Computed values

Crystal  Space group  System  Theory  Result  experimental value
tetragonal MgTiO$_{3}$ (magnesium metatitanate)  No. 99  -  HSE06  calculated E$_{g}$ (direct) 4.979 eV  MgTiO3 (geikielite, R-3): band gap 3.7 eV
CdHg3Te4  I-42m  -2% biaxial strain in the (100) plane  HSE06  calculated E$_{g}$ (direct) 0.281 eV; strain-induced change in total energy 4.324 meV per atom; mean in-plane normal stress in the tension-positive convention -0.952 GPa  -
CsZnInCl6  P312  (11-20) surface, 12.9 Å film  r2SCAN  calculated E$_{g}$ (direct) 4.017 eV  -
monoclinic K$_{2}$SrZn$_{2}$S$_{4}$(010)  No. 12  6.0 Å thick film  PBEsol  calculated E$_{g}$ (direct) 1.849 eV  -
tetragonal HfZrSn$_{2}$Se$_{8}$  No. 119  -  HSE06  calculated E$_{g}$ (direct) 1.005 eV  -
orthorhombic Ga$_{5}$P$_{2}$Sb$_{3}$  No. 44  -  HSE06  calculated E$_{g}$ (direct) 0.799 eV  GaP0.40Sb0.60 (alloy, zinc blende, F-43m): band gap 1.04 eV (film, 300 K, spectroscopic ellipsometry)
tetragonal Cd$_{5}$S$_{3}$Te$_{2}$  No. 119  -  HSE06  calculated E$_{g}$ (direct) 1.371 eV  -
Fr2ThI6  P-3m1  (0001)-oriented surface, slab thickness = 13.7 Å  HSE06  calculated E$_{g}$ (direct) 4.231 eV  -